Calculated properties

Ti3CoB2 (Amm2); r²SCAN (remark: the magnetic order is undecided); largest atomic magnetic moment: 1.32 μB; spontaneous magnetization: 0.00 T; absolute DOS spin polarization at E$_F$: 0.0 %; energy by which FM order is favored over the best competing order: -2 meV per magnetic atom
layered LiRhO$_2$ (R$\bar{3}$m, rhombohedral), [11$\bar{2}$0] axis strained uniaxially by -0.8%; GGA-PBEsol; v$_L$ (polycrystal): 5.627 km/s; v$_t$ (polycrystal): 2.845 km/s; θ$_D$ from elastic constants: 451.2 K
InB$_3$N$_4$ (P3m1, trigonal); RPBE (remark: doubtful: it includes the strain energy of another functional's geometry); E$_{form}$: -0.05 eV atom⁻¹
Sr$_8$Ni (I$\bar{4}$m2, tetragonal); r²SCAN; V/N: 50.6 Å3/atom
strontium uranate (SrUO$_4$) (R$\bar{3}$m, rhombohedral); r²SCAN; Debye-averaged speed of sound: 2.92 km/s; maximum sound velocity over all directions: 5.70 km/s; minimum sound velocity over all directions: 1.95 km/s; polycrystalline specific acoustic impedance ρv_L: 41.6 MRayl; minimum lattice thermal conductivity at 300 K (Cahill model): 0.92 W/m-K
3C-silicon carbide, P = 10 GPa; Tersoff (force field); V/N: 9.9 Å3/atom; vs lab value: SiC (F-43m) at ambient pressure: volume = 10.35 Å³/atom (diffraction)
rhombohedral aluminum carbide, ε$_{biax}$ = -2.4% in the (0001) plane, all other strains zero; GGA-PBEsol; calculated smallest direct gap: 1.921 eV
Rb$_2$Pb$_2$O$_5$ (C2/m, monoclinic); r2SCAN+rVV10; V/N: 17.2 Å3/atom
MgB (P6$_3$/mmc, hexagonal); r²SCAN; density ρ: 2.31 g/cm³; energy relative to competing phases: 11 meV/atom; E$_{coh}$: 4.08 eV atom⁻¹; density of states at the Fermi level: 0.23 per eV per atom
lautite (CuAsS), (001) surface plane, 8.1 Å thick film; DFT-LDA (remark: doubtful: it includes the strain energy of another functional's geometry); specific surface energy: 1.31 J/m²
alpha-sodium hexafluoroarsenate; r²SCAN (remark: without LO-TO splitting); top zone-centre optical mode: 685 cm⁻¹
kyawthuite (bismuth antimonate) (C2/c, monoclinic); r²SCAN; density ρ: 8.31 g/cm³; energy relative to competing phases: -73 meV/atom; E$_{coh}$: 4.21 eV atom⁻¹